{"formula": "Sn2LaKO6", "sg": "I-42m, no. 121", "xc": "optB88-vdW", "remark": "doubtful", "hole effective mass (harmonic mean over directions) [m₀]": 1.420}
{"formula": "VSrCsO4", "sg": "P2_1/m, no. 11", "xc": "r²SCAN", "remark": "elastically unstable", "elastic modulus c46 [GPa]": -2.5}
{"formula": "LaNi4Pt", "sg": "Cmmm", "case": "(201) surface", "xc": "r²SCAN", "E_surf [J m-2]": 1.8}
{"formula": "Rh2Ni2Ti3As4", "sg": "Pm, no. 6", "xc": "r²SCAN", "shear modulus of elasticity [GPa]": 63.4, "Young's modulus of elasticity [GPa]": 168, "Poisson's ratio ν": 0.32, "theoretical density [g/cm^3]": 7.58, "bulk modulus [GPa]": 157, "universal anisotropy index A^U": 0.17}
{"formula": "AsTe", "sg": "Fm-3m", "xc": "r2SCAN+rVV10", "mean As on-site force constant [N/m]": 50, "mean Te on-site force constant [N/m]": 65}
{"formula": "SrBa3O3", "sg": "P-1, no. 2", "xc": "r²SCAN", "theoretical density [g/cm^3]": 4.33, "signed distance to the hull of all other phases (positive above) [meV per atom]": 59, "cohesive energy of the solid [eV/atom]": 4.72, "electronic DOS g(EF) [per eV per atom]": 0.30}
{"formula": "ZnNaHP2O7", "sg": "P-1, no. 2", "xc": "r²SCAN", "average frequency weighted by the Na partial VDOS [1/cm]": 159, "average frequency weighted by the Zn partial VDOS [1/cm]": 164, "average frequency weighted by the H partial VDOS [1/cm]": 1473, "average frequency weighted by the P partial VDOS [1/cm]": 640, "average frequency weighted by the O partial VDOS [1/cm]": 520}
{"formula": "Ni10ScSr", "sg": "Pmmm, no. 47", "xc": "r²SCAN", "Vzz at the Sr nucleus [×10²¹ V/m²]": 4.78, "electric field gradient asymmetry η at the strontium nucleus": 0.22, "abs(CQ) for Sr [MHz]": 35.2, "max. NQR freq. (Sr) [MHz]": 5.85, "Vzz at the Sc nucleus [×10²¹ V/m²]": 3.84, "electric field gradient asymmetry η at the scandium nucleus": 0.17}
{"formula": "Cr4GaTe8", "sg": "F-43m, no. 216", "xc": "r2SCAN+rVV10", "bulk modulus B0 [GPa]": 43}
{"formula": "Ga2ScBa", "sg": "P4/mmm, no. 123", "xc": "r²SCAN", "interband imaginary permittivity ε″ at 3 eV": 11, "interband imaginary permittivity ε″ at 5 eV": 7.4}
{"formula": "GaZnTa", "sg": "Amm2, no. 38", "xc": "r²SCAN", "real dielectric function ε1(633 nm)": 5.2, "imaginary permittivity ε″ at 633 nm": 24}
{"formula": "Zn2AgMgLa4", "sg": "R-3m, no. 166", "xc": "r²SCAN", "DOS at the Fermi level [per eV per atom]": 0.95}
{"formula": "SnGe4Si9", "sg": "R3m, no. 160", "case": "neutral Ge-on-Si antisite (site 8 of 9), 42-atom cell", "xc": "LDA", "density of states within about 0.4 eV of the Fermi energy [states/eV per atom]": 0.085}
{"formula": "rock-salt YN", "sg": "Fm-3m, no. 225", "case": "C-on-N substitution, in the growth that favours it most", "xc": "r2SCAN with HSE06 band edges", "formation energy at the VBM for charge state +1 [eV]": 1.22, "formation energy at the VBM for charge state 0 [eV]": 1.12, "formation energy at the VBM for charge state -1 [eV]": 1.88}
{"formula": "CrSO4F", "sg": "P-1, no. 2", "xc": "r2SCAN+U", "elastic modulus c11 [GPa]": 149, "elastic modulus c12 [GPa]": 25.5, "elastic modulus c13 [GPa]": 44.6, "elastic modulus c22 [GPa]": 115, "elastic modulus c23 [GPa]": 30.4, "elastic modulus c33 [GPa]": 146}
{"formula": "Pt3Ni4Cu", "sg": "I4/mmm", "case": "at 15 GPa", "xc": "rMS-RPBEl", "density of states within about 0.2 eV of the Fermi energy [states/eV per atom]": 1.194, "spin polarisation near the Fermi level [%]": -54.76, "largest local magnetic moment (spin contribution) [μB]": 0.705}
{"formula": "Ti3O5", "sg": "P1, no. 1", "xc": "HSE06", "calculated smallest valence-to-conduction band separation at the same k-point [eV]": 1.41, "expt.": "Ti3O5 (C2/m): band gap 0.14 eV"}
{"formula": "ordered Hf0.5Ti0.5O2", "sg": "P2_12_12, no. 18", "xc": "r²SCAN", "elastic modulus c11 [GPa]": 318, "elastic modulus c12 [GPa]": 179, "elastic modulus c13 [GPa]": 185, "elastic modulus c22 [GPa]": 354, "elastic modulus c23 [GPa]": 132, "elastic modulus c33 [GPa]": 312}
{"formula": "IrEuSi3", "sg": "I4mm, no. 107", "xc": "r²SCAN", "occupation n_3p per Si atom": 2.6, "mean energy of the filled silicon 3p states measured from the Fermi level [eV]": -3.91}
{"formula": "GaMnZr2", "sg": "P4/mmm, no. 123", "xc": "r²SCAN", "width of the hyperbolic region [eV]": 0.00, "mean imaginary dielectric constant ε₂ due to interband transitions at wavelengths of 800 to 2500 nm": 46}
{"formula": "SbOBr", "sg": "P4/nmm, no. 129", "case": "+3% biaxial strain in the (001) plane", "xc": "HSE06+D3", "(001) out-of-plane strain [%]": -3.614}
{"formula": "CsSb2S4", "sg": "P-1", "xc": "r2SCAN+rVV10", "E_hull [meV per atom]": 0.0, "cohesive energy of the solid [eV/atom]": 3.32, "theoretical density [g/cm^3]": 4.25, "ΔHf (incl. SOC) [eV/atom]": -0.646}
{"formula": "TaMgSrBaO6", "sg": "F-43m, no. 216", "xc": "r²SCAN", "Vzz at the Ba nucleus [×10²¹ V/m²]": 0.00, "Vzz at the Sr nucleus [×10²¹ V/m²]": 0.00, "Vzz at the Mg nucleus [×10²¹ V/m²]": 0.00, "Vzz at the Ta nucleus [×10²¹ V/m²]": 0.00, "Vzz at the O nucleus [×10²¹ V/m²]": -2.50, "electric field gradient asymmetry η at the oxygen nucleus": 0.81}
{"formula": "ordered AlP0.5As0.5", "sg": "P3m1, no. 156", "case": "+1.2% biaxial strain in the (0001) plane", "xc": "r²SCAN", "lattice parameter along the a axis [Å]": 3.979, "length of lattice vector c [Å]": 6.432, "theoretical density [g/cm^3]": 3.010, "nearest-neighbor distance averaged over all atoms [Å]": 2.406, "minimum distance from P to its nearest neighbors [Å]": 2.381, "d_max from P to its first coordination shell [Å]": 2.414}